Simulation summary

crystal	space group	system	theory	remark	result	experiment
Al2InVCa2S8	P-42m, No. 111	-	HSE06	-	bulk elastic modulus 39 GPa	-
AgSnAsTe3	P21/m	holes	HSE06 + SOC	-	Seebeck coefficient S at T = 900 K and doping concentration 1e+18 cm⁻³ -93 μV/K; Seebeck coefficient S at T = 900 K and doping concentration 1e+19 cm⁻³ 122 μV/K; Seebeck coefficient S at T = 900 K and doping concentration 1e+20 cm⁻³ 274 μV/K; Seebeck coefficient S at T = 900 K and doping concentration 1e+21 cm⁻³ 108 μV/K	-
CrDyTeO6	P-31c, No. 163	300 K	r2SCAN+U	-	cubic anharmonic force as a percentage of the harmonic force at classical thermal displacements 13; percentage share of four-phonon interactions in the scattering of heat-conducting phonons 4; off-diagonal contribution to lattice thermal conductivity in percent 3	-
Zr3W3N4	C2	-	PBEsol	-	ΔE_f -0.9 eV atom⁻¹	-
TlLuTe2	R-3m	F on Te's site	r2SCAN+rVV10 with HSE06 band edges	-	ZPL (h⁺ capture at q = 0) 0.53 eV; relaxation energy E_rel (hole capture, initial charge 0) 0.29 eV; average phonon energy for hole capture in charge state 0 12 meV; lower bound on the Huang–Rhys factor S for hole capture in charge state 0 24.3; ΔE_b (classical, nonradiative hole capture, q = 0) 0.05 eV	-
SrNiSi3	I4mm	(100) surface, 12.4 Å film	HSE06	doubtful: it includes the strain energy of another functional's geometry	surface energy σ 0.9 J m-2	-
GaInRbCsO4	I-4, No. 82	under an applied pressure of 9 GPa	r2SCAN	-	min. optical phonon freq. at Γ (imag. as negative) 87.97 cm-1; mean clamped-ion dielectric constant 3.466; polarization-averaged long-wavelength refractive index 1.862	-
In2GeS	I-42d, No. 122	-	r2SCAN	-	theoretical density 4.99 g/cm3; crystal binding energy relative to isolated atoms 3.25 eV atom⁻¹	-
MoWNa2O6	P21/c, No. 14	-	r2SCAN+U	-	principal component of the electric field gradient at the sodium site 0.55 ×10²¹ V/m²; EFG asymmetry parameter η at the Na site 0.95; magnitude of the Na quadrupole coupling constant 1.40 MHz; position of the highest-frequency peak in the sodium NQR spectrum 0.795 MHz; principal component of the electric field gradient at the tungsten site -18.2 ×10²¹ V/m²; EFG asymmetry parameter η at the W site 0.06	-
awaruite (Ni3Fe)	-	-	r2SCAN	-	volume per atom 11 Å³ per atom	volume 11.14 Å³/atom (diffraction)
TaRuHfO7	Pna21, No. 33	-	r2SCAN+rVV10	-	magnetic moment 0.0 μB/atom	-
Heusler InPd2Sc	-	-	r2SCAN	-	SC gap 0.058 meV; λ_L 40 nm; superconducting coherence length 1700 nm; phonon-enhanced Sommerfeld coefficient 6.5 mJ/(K² mol of formula units); total DOS at the Fermi level (both spins) 0.48 per eV per atom; Drude plasma energy 5.9 eV	-
Hf5Ge3(10-11) slab	P63/mcm, No. 193	top layer Ge, then Hf and, on the other side, top layer 2 Hf, then Ge	r2SCAN	-	average surface energy of the two slab faces 2.06 J m-2; half the trace of the mean surface stress tensor (tensile positive) 2.0 N/m	-
Sb2Te2S	R-3m, No. 166	-	HSE06	-	calculated band gap 0.5 eV	-
ZrCu2TeS2	C2/m, No. 12	-	HSE06 + SOC	-	intrinsic Seebeck coefficient along the least conductive principal axis at 300 K -854 μV/K; intrinsic Seebeck coefficient along the least conductive principal axis at 600 K -560 μV/K; intrinsic Seebeck coefficient along the least conductive principal axis at 900 K -418 μV/K	-
In3PtIr2Y3	P-62m, No. 189	-	r2SCAN	-	mean Y Bader volume 15.2 Å³; mean Ir Bader volume 29.3 Å³; mean Pt Bader volume 25.6 Å³; mean In Bader volume 20.8 Å³	-
glassy Si-Al-O-N (cation ratio Si:Al = 72:28, N/(N+O) = 0.51)	-	-	r2SCAN	a learned potential made the glass	dielectric constant κ (static) 7.61	-
cotunnite PbCl2(001) slab	-	19.9 Å thick film	HSE06	-	surface energy σ 0.3 J m-2	-
CaOHF	Pmn21, No. 31	-	r2SCAN	-	effective mass of electrons 0.54 mₑ	-
CuZn2As2O8	P-1, No. 2	-	r2SCAN	-	bulk elastic modulus 86 GPa	-
ZnCu3S4	P-43m, No. 215	-	linear response in r2SCAN	-	electron-phonon interaction constant λ 0.51	-
U2Cs2O7	C2/m, No. 12	-	r2SCAN	-	bulk/shear modulus ratio 2.53; longitudinal elastic wave velocity (v_l) 3.57 km s⁻¹; transverse acoustic velocity 1.82 km s⁻¹; average sound velocity 2.03 km s⁻¹; T_D 224 K; κ_ph,min 0.55 W/m-K	-
HfBa2S2Se2	I4/mmm, No. 139	+2.4% (001) biaxial strain	PBEsol	without LO-TO splitting	maximum zone-center phonon frequency (no LO-TO splitting) 307 cm-1	-
TiO2(B)	C2/m	Tb on Ti's site, site 4i at 0.1 0 0.21	HSE06	4f levels left out	(3+/-) defect level above the top of the valence band 1.19 eV; (3+/-) defect level below the bottom of the conduction band 3.19 eV	-